rock salt SrS (+3% [001]/[110] shear strain) was studied in GW (G0W0@PBE), where its calculated lowest direct band-gap energy E_dir equals 4.332 eV. Experiment gives unstrained SrS (NaCl structure, Fm-3m) a smallest direct gap of 4.83 eV (2 K, at X).

wurtzite CdTe (at 4.5 GPa) was studied in DFT (PBEsol), where its lowest optical-branch frequency at the BZ center (negative for an imaginary mode) equals 15.88 1/cm.

Within r2SCAN meta-GGA, a (110)-oriented surface of tetragonal Ta₅As₄ [No. 87] is found to have a surface formation energy of 1.04 J/m^2.

Within DFT-LDA, AlB2-type TaB₂ [No. 191] (-1% equibiaxial strain in (112̄0)) is found to have an average DOS within approximately ±0.2 eV of the Fermi level of 0.306 states/eV per atom, an average Fermi velocity of 9.226 10⁵ m/s, a direction-averaged Drude plasma frequency of 9.258 eV and a ρ × λ (directional average) of 5.771 10⁻¹⁶ Ω m².

Within DFT (PBE), a (100)-oriented surface of orthorhombic Si₃GeSn₂ [No. 44] (8.2-Å-thick slab passivated with hydrogen) is found to have a calculated lowest direct band-gap energy E_dir of 0.936 eV.

Within r2SCAN meta-GGA, tetragonal KMgBi [No. 129] is found to have a density ρ of 4.48 g/cm^3, an energy relative to competing phases of -148 meV/atom and an E_coh of 2.24 eV per atom.

α-NaAlO₂ was studied in HSE06 hybrid DFT, where its calculated energy gap equals 6.95 eV.

cubic Hf₃TiC₃N [No. 221] was studied in DFT (PBEsol), where its ωln equals 38.4 meV, its λL (clean limit) equals 48 nm, its superconducting coherence length in the clean limit equals 2336 nm and its twice the first moment of the Eliashberg function α²F(ω) equals 963 meV².

Within PET-OMat-S (machine-learned potential), beta-brass (CuZn) [Pm-3m] is found to have an enthalpy of formation of -0.09 eV per atom. In the lab, it shows a formation enthalpy of -23.9 kJ/mol.

trigonal ordered In₁.₅Al₀.₅Se₂.₅S₀.₅ [No. 144] was studied in r2SCAN+rVV10, where its density ρ equals 4.85 g/cm^3, its energy relative to competing phases equals 28 meV/atom and its E_coh equals 3.60 eV per atom.

monoclinic K₃ZnPH₂ [No. 8] was studied in r2SCANh, where its cell volume per atom equals 24.0 Å³ per atom.

Within r2SCAN meta-GGA, orthorhombic Cd₃I₅Br [No. 59] is found to have an optical permittivity ε_opt of 4.88.

tetragonal Cs₂ZnO₂ [No. 139] was studied in r2SCAN meta-GGA, where its density ρ equals 4.50 g/cm^3, its energy relative to competing phases equals 31 meV/atom and its E_coh equals 3.11 eV per atom.

A sheet of Al2SeS [P-3m1] (3 layers) was studied in PBE+D3(BJ), where its cleavage energy Ecl equals 0.29 J/m^2.

Within r2SCAN meta-GGA, cubic Lu₆Ni₉Zn₁₄ [No. 225] is found to have a magnetic moment of 0.00 μB/atom.

monoclinic HfSiTe₄ [No. 11] was studied in r2SCAN+rVV10, where its enthalpy of formation equals -0.43 eV per atom.